r2SCAN+rVV10 gives BaSrAu2As2 (P-3m1) a mean Bader charge (Ba) of 1.36 e, a mean Bader charge (Sr) of 1.47 e, a mean Bader charge (Au) of -0.67 e and a mean Bader charge (As) of -0.75 e.
r2SCAN+rVV10 predicts that C15H9BrClN2O3Re (P-1) has an electrons per atom (filled shells, Cl 3p) of 5.1 and a band centre from the valence band top (filled shells, Cl 3p) of -3.38 eV.
SCAN+rVV10 gives SrAg5 (P6/mmm) a volume of 21.1 Å³ per atom. As measured, SrAg5 (P6/mmm) has a volume of 21.29 Å³/atom (diffraction).
HSE06 predicts that HfAuPtZn (F-43m) has a calculated band gap of 0.00 eV.
r2SCAN gives MgGa2Sn2 (P4/mbm) a colour CIELAB (L*) of 93, a colour CIELAB (a*) of 0.00, a colour CIELAB (b*) of -1 and a colour CIELAB (C*) of 1.
LDA gives AuSnSb (P3m1) a volume of 23.7 Å³ per atom.
r2SCAN+rVV10 gives Al(111)/BaNiO3(10-10) (remark: this method failed a lab check: work of separation) a work of separation of 1.26 J/m².
r2SCAN+SOC predicts that Na3In3SeS5 (P31m) has a calculated band gap of 2.36 eV.
vdW-DF-cx gives YVO4 (I41/amd) (+4.5% shear strain between [001] and [100]) a lowest optical phonon at the zone centre (negative if imaginary) of 70.95 cm⁻¹.
r2SCAN predicts that Pd2Pt3In2 (C2/m) has a plasma frequency of 5.15 eV, a rms Fermi velocity of 5.78 ×10⁵ m/s, a resistivity times mean free path of 11.7 ×10⁻¹⁶ Ω m², a lowest plasma frequency of 4.37 eV, a highest plasma frequency of 5.74 eV and a resistivity times mean free path along best axis of 9.57 ×10⁻¹⁶ Ω m².
r2SCAN+rVV10 predicts that Sb8Te3 (R-3m) (remark: metallic, and in good metals electrons carry most of the heat) has a bulk over shear modulus of 1.49, a longitudinal sound speed of 3.26 km/s, a transverse sound speed of 1.94 km/s, a mean sound speed of 2.15 km/s, a Debye temperature of 202 K and a minimum lattice thermal conductivity of 0.40 W/(m K).
r2SCAN+SOC predicts that n-type carriers in cadmium(II) oxide (CdO) (P63mc) (remark: The undoped crystal's own electrons and holes change the coefficient by 10 μV/K or more up to 10¹⁸ per cm³ at 300 K, up to 10¹⁹ at 600 K and up to 10¹⁹ at 900 K, and the second set's often at heavier doping and lower temperature too. Those values hang on the gap, and on giving electrons and holes the same relaxation time. r2SCAN usually makes a gap too narrow) has a highest power factor over relaxation time (900 K) of 6.1 ×10¹⁰ W/(m K² s).
r2SCAN+rVV10 with HSE06 band edges gives FePt(100)/tetragonal HfO2(001) (remark: this method failed a lab check: a barrier's change between two metals on one substrate) an electron barrier of 1.61 eV and a hole barrier of 4.70 eV.
r2SCAN+U gives RbMnO2 (P-1) a mean electron effective mass of 2.30 electron masses.
r2SCAN+U+rVV10 shifted to the HSE06 gap gives CsMgMnBr5 (C2/c) a refractive index at 589 nm (at 15° from a) of 1.79, a refractive index at 589 nm (along b) of 1.81 and a refractive index at 589 nm (at 35° from c) of 1.83.
PET-MAD-S 1.6 (machine-learned potential) gives Hf2Pd3Au4 (C2/m) a volume of 16.9 Å³ per atom.